First-principles data

Calculations on monoclinic Li4La4SiGe3 (space group C2) with r²SCAN yield a density of states within about 0.4 eV of the Fermi energy of 0.662 states/eV per atom, a G_VRH of 23.41 GPa, a polycrystalline Young's modulus (Hill) of 60.96 GPa, a VRH Poisson's ratio of 0.302, a longitudinal sound velocity v_l (polycrystalline) of 4.149 km/s and an aggregate shear-wave velocity V_S of 2.208 km/s.
Calculations on trigonal In2Zr4CO (space group P-3m1) with r²SCAN yield a principal EFG component V_zz at the O site of -1.12 ×10²¹ V/m², an EFG asymmetry parameter η at the O site of 0.00, an O quadrupolar coupling constant C_Q (absolute value) of 0.691 MHz and an O NQR frequency ν_NQR (highest line) of 0.207 MHz.
Calculations on N on O's site in La2Zr2O7 (space group Fd-3m) (site 48f at 0.42 0.12 0.12) with r2SCAN with HSE06 band edges yield an emission linewidth at room temperature for electron capture by the 0 charge state of 0.67 eV.
Calculations on trigonal Zn5MgS5Se (space group P3m1) with r²SCAN yield a ΔH_f of -1.07 eV atom⁻¹.
With r²SCAN, we obtain for tetragonal Ga2CoMn (space group I4/mmm) a net spin moment of 0.00 μ_B/atom. In the lab, Ga2CoMn (Fm-3m) shows a saturation moment per atom of 0.335 μB (5 K, magnetometry).
With DD-r2SCANH, we obtain for CaNiCo2O6 (space group R-3) a calculated E_gap of 2.67 eV.
With HSE, we obtain for the (210) surface of Mg3NF3 (space group Pm-3m) (ending in MgF2 over Mg2NF, from the bulk band edges) a surface ionization energy of 6.59 eV.
With r²SCAN, we obtain for TiCo4Al3 (space group I4/mmm) a √⟨v_F²⟩ of 5.21 10⁵ m/s, an ω_p,a of 4.74 eV, a plasma frequency along the b axis of 4.74 eV and an ω_p,c of 0.77 eV.